First-principles data

The (001) surface of BaGa4 (I4/mmm) (ending in Ba over Ga and, on the other side, ending in Ga over 2 Ga) was studied in r²SCAN, where its mean surface energy γ equals 0.97 J/m^2 and its average of the principal surface stresses (mean of both faces, tension positive) equals 0.3 N/m. Within r²SCAN, AgAuIn (P4/nmm) is found to have an ε_2^inter(3 eV) of 9.2 and an ε_2^inter(5 eV) of 3.5. A H–Sb defect pair (H(i)–Sb(Si)) in Si was studied in HSE06, where its complex binding energy (Sb(Si)^{•} + H(i)^{•} -> (Sb(Si)–H(i))^{••}, > 0 is attractive) equals -0.44 eV and its complex binding energy (Sb(Si)^{•} + H(i)′ -> (Sb(Si)–H(i))^{×}, > 0 is attractive) equals 1.04 eV. In experiments on SnS (Pnma), the smallest direct gap is 1.3 eV (alpha-SnS, orthorhombic Pnma, single crystal, 300 K, spectroscopic ellipsometry). alpha-SnS was studied in LAK, where its calculated lowest direct band-gap energy E_dir equals 1.699 eV. Within r²SCAN, orthorhombic La2Au5Al5 (Pmmm) is found to have an elastic constant C11 of 207 GPa, an elastic constant C12 of 71.1 GPa, an elastic constant C13 of 81.5 GPa, an elastic constant C22 of 175 GPa, an elastic constant C23 of 71.6 GPa and an elastic constant C33 of 169 GPa. Within r2SCAN+rVV10 shifted to the HSE06 gap, α-LiBNH5 is found to have a refractive index n_a at 589 nm of 1.64, a refractive index n_b at 589 nm of 1.65 and a refractive index for 589 nm light polarised parallel to the c-axis of 1.64. Within r2SCAN+SOC, p-type conduction in rhombohedral MgZnSeS (R3m) is found to have a largest ratio of power factor to scattering time at 300 K of 5.7 ×10¹⁰ W/(m K² s), a largest ratio of power factor to scattering time at 600 K of 19 ×10¹⁰ W/(m K² s) and a largest ratio of power factor to scattering time at 900 K of 36 ×10¹⁰ W/(m K² s). A Sc vacancy defect (VSc) in cubic Sc3Ga5O12 (Ia-3d) (growth conditions giving the lowest defect formation energy) was studied in r2SCAN with HSE06 band edges, where its formation energy (E_F = E_g/2) equals 2.00 eV. trigonal Al2Sb3 (P3m1) (spin-restricted) was studied in r2SCAN+rVV10, where its calculated bandgap energy equals 0.67 eV. Within r2SCAN+rVV10, C3H3AgN2O3S (P21/c) is found to have a shear modulus of 10.9 GPa, a Young's modulus of 29.7 GPa, a Poisson's ratio of 0.36, a theoretical density of 3.08 g/cc, a modulus of hydrostatic compression of 24.9 GPa and a universal elastic anisotropy index of 7.9. trigonal InGa3P3Sb (P3m1) was studied in PET-MAD-S 1.6 (machine-learned potential), where its elastic modulus C44 equals 31.40 GPa, its Poisson's ratio (Voigt–Reuss–Hill average) equals 0.264, its Vickers hardness predicted by an empirical model equals 5.584 GPa, its longitudinal wave speed c_L in a polycrystal equals 4.937 km/s, its isotropic aggregate V_S equals 2.798 km/s and its Debye characteristic temperature from elastic data equals 322.6 K. Within PBEsol, tetragonal ScZrBi (I4/mmm) is found to have a net magnetization of 0.00 μB/atom. Within PBEsol, tetragonal Ba7La6Mg16Au18Te13 (P4/mmm) is found to have an atomic volume of 25.9 Å3/atom. Within r²SCAN, triclinic Tl2CrTi2S6 (P-1) is found to have an energy above the ground-state hull of 17 meV atom⁻¹, a cohesive energy (E_coh) of 4.33 eV per atom, a theoretical density of 5.10 g/cc and an E_form (SOC) of -1.141 eV per atom. Experiment gives In2Te5 (C2/c) a volume of 35.19 Å³/atom (diffraction). tetragonal In2Te5 (I4/m) was studied in r2SCAN+rVV10, where its atomic volume equals 34.5 Å3/atom. Within PBEsol, orthorhombic SrPbZnSb2 (Cmc2_1) (at the lattice parameters of SrSnZnSb2) is found to have a DOS near E_F (about ±0.2 eV) of 0.114 states/eV per atom.